Simulation summary

MnCo2H3 [Immm]
functional: r2SCAN
largest atomic moment: 2.97 μB
magnetisation: 0.00 T
size of the spin polarisation at Fermi level: 0.0 %
lead of parallel spins over the best other order: -5 meV per magnetic atom

ZrBrCl [C2/m]
functional: r2SCAN+rVV10
formation energy: -1.74 eV per atom

ScPt2Al [P63/mmc]
functional: PBEsol, Reuss's bound at 300 K
Reuss bulk modulus at 300 K by PBEsol: 158.7 GPa

Ge2TeSe [Pmc21]
functional: PBE0@PBE
theoretical smallest direct gap: 1.420 eV

InGa2P2As [P3m1]
functional: RPBE
hole mass (harmonic mean over directions): 0.150 m_e

LuI3 (lutetium iodide) [R-3]
functional: HSE06+D3
magnetic moment: 0.00 μB per atom

Sb3AsO2S4 [P-1]
functional: r2SCAN+D4
magnetic moment: 0.00 μB per atom

rock-salt hafnium nitride
functional: r2SCAN+rVV10
density: 13.89 g/cm³
energy above competing phases: 38 meV/atom
cohesive energy: 7.71 eV/atom
states at Fermi level: 0.30 per eV per atom
observed: density 13.84 g/cm³ (fcc, theoretical density), cohesive energy 7.57 eV per atom (cubic, atomization energy from thermochemical data at 298 K)

MoO2Cl2·H2O [Pmn21]
functional: HSE06
theoretical least direct gap: 3.56 eV

SiGe5N8 [Pm], -3% biaxial strain parallel to (010)
functional: PET-OMAD-S+D3(BJ) (machine-learned potential)
energy relative to the unstrained cell: 28.14 meV/atom
mean in-plane stress, positive in tension: -12.69 GPa

Ba3Br4Cl4 [C2/m]
functional: r2SCAN+rVV10
density: 4.02 g/cm³
energy above competing phases: 68 meV/atom
cohesive energy: 3.93 eV/atom

CaMgFeH6 [F-43m]
functional: PBE, for one domain at 0 K
size of the longitudinal piezoelectric coefficient d along c: 0.0 pC/N

TiAgCuAl [P4mm]
functional: PBEsol
bulk modulus: 130 GPa

half-Heusler lithium zinc phosphide, under uniaxial strain of -2.25% in the [111] direction, other dimensions fixed
functional: PBEsol
energy relative to the unstrained cell: 4.086 meV/atom
uniaxial stress, positive in tension: -3.616 GPa

NaSc(SeO3)2 [Pnma]
functional: r2SCAN
magnetic moment: 0.00 μB per atom

Sc2SnI2 [R-3m]
functional: r2SCAN+rVV10
density: 5.02 g/cm³
energy above competing phases: 16 meV/atom
cohesive energy: 4.07 eV/atom
states at Fermi level: 0.19 per eV per atom

CaHSeI [Ima2]
functional: r2SCAN+rVV10
magnetic moment: 0.00 μB per atom

B4 magnesium oxide
functional: rSCAN
theoretical smallest direct gap: 4.237 eV
observed: MgO (Fm-3m): band gap 7.8 eV (direct)

rutile VO2 [P42/mnm]
functional: PBEsol+Gutzwiller
mass enhancement by the Gutzwiller approximation: 1.14
electronic heat capacity coefficient γ by the Gutzwiller approximation, per formula unit: 9.3 mJ/(mol K²)
root-mean-square local moment along one axis by the Gutzwiller approximation, on the most magnetic site: 1.52 μB

PbHfSe3 [Cmcm]
functional: r2SCAN
formation energy: -1.15 eV per atom

InScN2 [P3m1]
functional: PET-MAD-S 1.6 (machine-learned potential)
formation energy: -1.02 eV per atom

C (carbon) [Fd-3m], +1.6% biaxial strain parallel to (001)
functional: PBE
volume: 5.9 Å³ per atom
observed: unstrained C (Fd-3m): volume 5.67 Å³/atom (293 K, diffraction)

BaAu2O2 [I41/amd]
functional: r2SCAN
volume: 19.2 Å³ per atom

LiPbF3 [R3m]
functional: r2SCAN
density: 7.37 g/cm³
energy above competing phases: 13 meV/atom
cohesive energy: 4.18 eV/atom